Formula, Space group, System, Functional, Volume [Å³ per atom], experimental value
ordered Cs1.5K0.5CuP, Pm, -, r²SCAN+rVV10, 30.5, -
Ca2GeS4, P21, -, DFT-r2SCAN, 23.1, -
ordered Zr0.5Ti0.5NiGe2, P4mm, at 20 GPa, DFT-PBEsol, 13.4, -
RbSrCaO6I, R3, at 2.5 GPa, PBEsol+D3(BJ), 15.0, -
PuFeAl2, Cmcm, -, DFT-r2SCAN, 17.4, -
CaScZn2, P4/mmm, -, DFT-r2SCAN, 21.1, -
HfSnO4, Pca21, -, r²SCAN+rVV10, 12.0, -
Cu3AuSn6, R-3m, -, PET-OMat-S (machine-learned potential), 22.2, -
L12 Ni3Si, -, under biaxial strain of +2% in the (110) plane, DFT-HSE06, 10.6, -
NiPd2GaTe2, P63/mmc, -, DFT-r2SCAN, 20.5, -
Sr3Ga3Ge2, Cmcm, -, DFT-r2SCAN, 26.3, -
L10 MnRh, P4/mmm, -, OFR2, 13.5, volume = 13.75 Å³/atom (diffraction)